Simulation summary

When Co2ZnSi (space group Fm-3m) is calculated with PBEsol, the volume is 10.7 Å^3/atom.
When hexagonal Fe$_{3}$GaSi$_{2}$ (space group P6/mmm) is calculated with r2SCAN, the volume is 13.5 Å^3/atom.
When Nb6CoRu (space group Pm-3) is calculated with r2SCAN, the volume is 16.7 Å^3/atom.
When HCl (Cmc21) at ambient pressure is measured, the volume is 19.77 Å³/atom (diffraction). We ran r2SCAN+D3(BJ) on orthorhombic hydrogen chloride (space group Pnma) (under an applied pressure of 6 GPa) and found that its volume is 13.3 Å^3/atom.
We ran r2SCAN on trigonal CaMg$_{3}$Zn$_{8}$ (space group P3m1) and found that its volume is 16.9 Å^3/atom.
We ran MACE-MPA-0 (machine-learned potential) on Lu2Mn3NiSn4 (space group C222) and found that its volume is 20.1 Å^3/atom.
When rhombohedral CaTaAs$_{2}$ (space group R$\bar{3}$m) is calculated with r2SCAN, the volume is 21.1 Å^3/atom.
We ran SCAN on KCN (space group Pmmn) and found that its volume is 22.1 Å^3/atom.